tetragonal PbTiO3 (space group P4mm), -1% biaxial strain parallel to (001); DFT-PBEsol (remark: doubtful); lattice constant c: 4.409 Å [lab value: unstrained PbTiO3 (P4mm): a = 3.904, c = 4.157 Å (295 K, experimental ambient value quoted from Joseph et al.)]